Br1 Cu1 Se2 (space group P21/c, no. 14) by HSE06 hybrid DFT → theoretical smallest direct band-gap energy E_g,dir 1.68 eV
In1 Li2 Na1 P2 (space group I-42d, no. 122) by r2SCAN meta-GGA → theoretical smallest direct band-gap energy E_g,dir 1.67 eV
Bi1 In1 Se3 (space group R3m, no. 160) by HSE06 hybrid DFT → theoretical smallest direct band-gap energy E_g,dir 1.42 eV
Au1 Br4 Cu1 (space group P1, no. 1) by HSE06 hybrid DFT → theoretical smallest direct band-gap energy E_g,dir 0.90 eV
Bi1 H1 La6 O13 Se4 (space group P1, no. 1) by r2SCAN meta-GGA → theoretical smallest direct band-gap energy E_g,dir 1.25 eV
I1 O2 Pb1 Sb1 (space group Cmcm, no. 63) by HSE06 hybrid DFT → theoretical smallest direct band-gap energy E_g,dir 2.78 eV [measured: I1 O2 Pb1 Sb1 (alloy, I4/mmm): band gap = 2.48 eV (UV/Vis diffuse reflectance)]
F6 Fe1 Mg1 (space group P42nm, no. 102) by r2SCAN meta-GGA → theoretical smallest direct band-gap energy E_g,dir 0.64 eV
Cl5 Cs1 W1 (space group P4/m, no. 83) by r²SCAN+U → theoretical smallest direct band-gap energy E_g,dir 2.00 eV